Simulation summary

According to r²SCAN, Li4FeNbPo2O12 in P1 has an unsigned on-site spin magnetic moment (Fe, w/ SOC) of 3.65 μ_B.
At the GGA-PBEsol level, a substitutional Cr impurity at the Co site (site 2 of 2) in triclinic cobalt pyroborate in #2 (1 in 8) (remark: doubtful: two programs disagree under PBEsol) shows a maximum spin magnetic moment on a single atom of 2.477 μ_B.
At the r2SCAN+rVV10 with HSE06 band edges level, a TaB$_{2}$(10$\bar{1}$1)/tetragonal HfO$_{2}$(100) Schottky contact (remark: this method failed a lab check: a barrier's change between two metals on one substrate) shows an n-type Schottky barrier height of 2.14 eV and a p-type Schottky barrier height of 4.17 eV.
According to r2SCAN+rVV10, CsYHgTe3 in Cmcm (elements: metals) has a formation energy E$_{f}$ of the most favorable swap defect between two different elements of 1.76 eV.
At the r2SCAN shifted to the HSE06 gap level, SrZnOTe in P63mc shows a direct optical absorption onset E$_{onset}$ at 1 μm⁻¹ of 2.95 eV, a calculated absorption onset energy minus bandgap of 0.05 eV, a direct optical absorption onset E$_{onset}$ at 10 μm⁻¹ of 4.01 eV, a direct optical absorption coefficient α at λ = 589 nm of 0.00 per μm and a theoretical maximum power conversion efficiency of a 0.5 μm thick solar cell from direct absorption of 4.9 %.
According to r²SCAN, CaSnN2 in Pna21 has a Ca-site V$_{zz}$ of -2.51 ×10²¹ V/m², an EFG asymmetry (Ca) of 0.57, an absolute value of eQV_zz/h at the calcium nucleus of 2.47 MHz, a highest zero-field quadrupole resonance frequency of the Ca nuclei of 0.512 MHz, a Sn-site V$_{zz}$ of -2.13 ×10²¹ V/m² and an EFG asymmetry (Sn) of 0.80.
At the r2SCAN+rVV10 level, monoclinic C$_{40}$H$_{26}$K$_{2}$O$_{8}$ in #15 shows an electron band mass of 6.80 m₀.
According to G₀W₀@r2SCAN, orthorhombic Ba$_{2}$YGaTe$_{5}$ in #36 (start: r²SCAN) has a minimum direct G0W0 band gap (r2SCAN starting point) of 1.48 eV and a smallest vertical gap minus band gap by single-shot GW on r2SCAN orbitals of 0.00 eV. Experiment gives it a band gap of 1.08 eV (powder, diffuse reflectance).
According to PET-OMat-S (machine-learned potential), trigonal Cd$_{4}$SSe$_{2}$Te in #156 has a heat of formation of -0.57 eV atom⁻¹.
At the HSE level, monoclinic Rb$_{2}$Tl$_{2}$PdO$_{6}$ in #12 shows a calculated smallest valence-to-conduction band separation at the same k-point of 2.93 eV, a calculated band gap including spin-orbit coupling of 2.88 eV and a calculated smallest same-k valence-to-conduction gap with SOC of 2.93 eV.
At the DD-RSH-CAM level, As vacancy in Ba13Sn8Si6As22 in I-42m (site 8i at 0.17 0.17 0.97) (remark: further charges may be stable) shows an ε(1-/1+) − E$_{v}$ of 0.89 eV and an E$_{c}$ − ε(1-/1+) of 0.28 eV.
At the r2SCAN+rVV10 level, hexagonal TaNbSe$_{4}$ in #187 shows a mean atomic volume of 22.5 Å³ per atom.
According to r2SCAN+SOC, monoclinic Sr$_{3}$Ga$_{2}$P$_{4}$ in #15 has a Seebeck coefficient S of the undoped material at 900 K of 238 μV K⁻¹.
At the r2SCAN+rVV10 level, SnN2S2 in C2/m shows an energy above hull (E$_{hull}$) of 11 meV per atom, an atomisation energy per atom of 4.16 eV atom⁻¹, a density of 3.18 g/cm^3 and a formation enthalpy with spin-orbit coupling of -0.317 eV atom⁻¹.
According to r2SCAN+rVV10, beta-mercuric iodate has a highest AO figure of merit for longitudinal acoustic waves of 43.60 10⁻¹⁵ s³/kg, a Brillouin figure (n⁷p²/ρv)_max of 982 10⁻⁹ m² s/kg, a pressure dependence of the mean index of refraction d⟨n⟩/dP of 23.84 10⁻³ per GPa and a highest photoelastic stress coefficient of 36.71 per TPa.
According to SG4, KScPo2 in P63/mmc has an electron band mass of 0.63 m₀.
At the r²SCAN level, monoclinic Zr$_{4}$CON$_{2}$ in #10 (remark: metallic, and in good metals electrons carry most of the heat) shows a κ$_{el}$ at 300 K from the Wiedemann–Franz relation of 35 W/(m·K), a bulk-to-shear modulus ratio of 1.68, a speed of longitudinal sound waves of 7.74 km/s, a transverse sound velocity of 4.46 km/s, an average elastic wave velocity v$_{m}$ of 4.96 km/s, a θ$_{D}$ of 638 K and a κ$_{min}$ of 1.7 W/(m·K).
According to r²SCAN, orthorhombic Sc$_{6}$MgCo$_{2}$ in #71 has a Sc 3d partial density of states at the Fermi level per eV per Sc atom of 1.19 and a Co 3d partial density of states at the Fermi level per eV per Co atom of 0.52.
According to GGA-PBEsol, rhombohedral TiSn$_{3}$S$_{8}$ in #166 has a lowest q = 0 optical phonon frequency ν$_{opt}$ (minus sign if imaginary) of -58.62 1/cm.
At the r²SCAN level, hexagonal Zr$_{3}$Co$_{2}$Au$_{3}$ in #189 shows a magnetic moment of 0.00 Bohr magnetons per atom.
At the MACE-MPA-0 (machine-learned potential) level, tetragonal MnZn$_{2}$CoSe$_{4}$ in #111 (remark: doubtful: it relaxed to a cell whose proportions differ from the given one's by over 8%) shows a heat of formation of -0.42 eV atom⁻¹.
According to r²SCAN, hexagonal EuAuAs (10$\bar{1}$2) in #194 (terminated by AuAs over 2 Eu) has a site-projected magnetic moment of the outermost Eu atoms of 6.87 μ_B.
According to strained cells' levels (r2SCAN, without spin-orbit coupling), monoclinic Mg$_{2}$Ge$_{2}$As$_{3}$P in #5 (temperature: 600, bands: hse06, carriers: holes, doping: 19) has a deformation potential E$_{def}$ of the valence band of 1.7 eV.
At the r²SCAN level, orthorhombic Mg$_{7}$Rh$_{2}$Sn$_{2}$ in #71 shows a Re(ε) at 633 nm of -1.9 and an absorptive part ε$_{2}$ of the complex permittivity for 633 nm light of 19.
At the r²SCAN level, tetragonal Np(P$_{2}$S$_{6}$)$_{2}$ in #88 shows a stiffness coefficient c$_{16}$ of -1.5 GPa.
At the HSE level, trigonal LaTiBiO$_{6}$ in #149 (on the lattice of LaZrBiO6) shows a calculated band-gap energy of 2.99 eV.
According to r2SCAN+rVV10 with HSE06 band edges, a substitutional O impurity at the P site in orthorhombic silicon diphosphide in #55 (site 4g at 0.17 0.3 0) has an ε(0/1+) − E$_{v}$ of 1.01 eV, an E$_{c}$ − ε(0/1+) of 0.87 eV, an ε(1-/0) − E$_{v}$ of 1.52 eV and an E$_{c}$ − ε(1-/0) of 0.36 eV.
At the r²SCAN level, L12 LaTl$_{3}$ in #221 shows a superconducting transition temperature for μ* = 0.10 of 1.8 K and a superconducting transition temperature for μ* = 0.16 of 0.79 K.
According to r²SCAN, tetragonal KCuAl$_{2}$Se$_{4}$ in #82 has an electron band mass of 0.19 m₀.
At the r2SCAN and r2SCAN+rVV10 level, Ca6Sb2AsP in P21/c shows a maximum polar LO phonon wavenumber of 321 1/cm.
At the HSE06+SOC level, ZnTe$_{0.625}$S$_{0.375}$/CdSe$_{0.1875}$S$_{0.8125}$ (substrate: InP(001)) shows a conduction band offset (CdSe0.1875S0.8125 relative to ZnTe0.625S0.375) of -0.942 eV, a valence band offset (ZnTe0.625S0.375 relative to CdSe0.1875S0.8125) of 0.996 eV, a calculated band gap E$_{g}$ of ZnTe0.625S0.375 of 1.851 eV and a calculated band gap E$_{g}$ of CdSe0.1875S0.8125 of 1.905 eV.
According to HSE06+D3, trigonal Cd$_{2}$Al$_{2}$S$_{2}$Se$_{3}$ in #164 (on the lattice of Mg2Al2S2Se3) has a mean nearest-neighbour (NN) spacing of 2.386 Å and an average nearest-neighbor distance at the 6-coordinate Cd site of 2.697 Å.